Calculated properties

At the HSE06+D3 level, (Se4)(SO3F)2 (space group P-1, triclinic) shows a theoretical smallest direct gap of 1.80 eV, a crystal density of 3.58 g/cm3 and an E_compound − E_competing phases of -22 meV/atom. According to HSE06, Li3In(BO3)2 (space group P21/c) has a theoretical smallest direct gap of 5.46 eV and a theoretical band gap including spin-orbit coupling of 5.47 eV. According to HSE06, C7H15NO10Zn (space group P-1, triclinic) has a theoretical smallest direct gap of 4.69 eV and a theoretical band gap including spin-orbit coupling of 4.60 eV. At the HSE06 level, BaMgMnF7 (space group P21/c, monoclinic) shows a theoretical smallest direct gap of 3.63 eV. According to HSE06, Na2InPuF8 (space group Pmmm, orthorhombic) has a theoretical smallest direct gap of 2.68 eV. According to PBE0, half-Heusler LiZnN (geometry optimized with r2SCAN) has a theoretical smallest direct gap of 2.55 eV. In the lab, LiZnN (F-43m) shows a band gap of 1.98 eV (photoacoustic spectroscopy). According to HSE06, chalcopyrite ZnSnP2 has a theoretical smallest direct gap of 1.69 eV, a theoretical band gap including spin-orbit coupling of 1.66 eV, a crystal density of 4.48 g/cm3 and an E_compound − E_competing phases of -18 meV/atom. Measurements on ZnSnP2 (I-42d) find a band gap of 1.45 eV (298 K) and a density of 4.52 g/cm³ (chalcopyrite, 298 K, X-ray). At the r2SCAN+rVV10 level, C9H11CuNO3 (space group P-1, triclinic) shows a theoretical smallest direct gap of 1.91 eV.